Calculated properties

EuNiAtO₆ in P312, #149 by r2SCAN+U => magnetic moment 0.89 Bohr magnetons per atom
Ba₂Mg₂MnF₁₀ in C2/m, #12 by r2SCAN+U and HSE06 => optical dielectric constant 2.23, refractive index 1.49, optical anisotropy Δn 0.010, normal-incidence reflectance below the band gap 0.039, αel 14.3 Å³ per formula unit, maximum polar-mode LO frequency ωLO 570 cm⁻¹
spinel Er₂MgSe₄, Mg antisite on the Er site, at the allowed chemical potentials that minimize its formation energy by r2SCAN+rVV10 with HSE06 band edges (remark: further charges may be stable) => defect formation energy at the valence band maximum (q = 0) 1.13 eV, defect formation energy at the valence band maximum (q = -1) 1.50 eV
LiCaCuSiS₄ in I-4, #82 by r2SCAN => volume 19.3 Å³ per atom
Heusler CuAuZn₂(111) in Fm-3m, #225, outermost layer Cu, subsurface Zn by r2SCAN => workfunction 4.38 eV
In₄Ga₃P₆Sb in R3m, #160 by r2SCAN => ρ 4.705 g cm⁻³, mean NN distance 2.473 angstrom, unit-cell parameter a 4.110 angstrom, length of lattice vector c 70.64 angstrom, mean bond length between the P site and its 4 nearest neighbours 2.508 angstrom
KEuPSe₄ in P2₁/m, #11 by r2SCAN+rVV10 => volume 28.4 Å³ per atom; vs observed: volume 29.30 Å³/atom (173 K, diffraction)
Cd₄ZnO₅ in I4, #79, holes by HSE06+SOC => Seebeck coefficient α for a doping density of 1e+18/cm³ at 900 K 611 uV/K, Seebeck coefficient α for a doping density of 1e+19/cm³ at 900 K 664 uV/K, Seebeck coefficient α for a doping density of 1e+20/cm³ at 900 K 469 uV/K, Seebeck coefficient α for a doping density of 1e+21/cm³ at 900 K 271 uV/K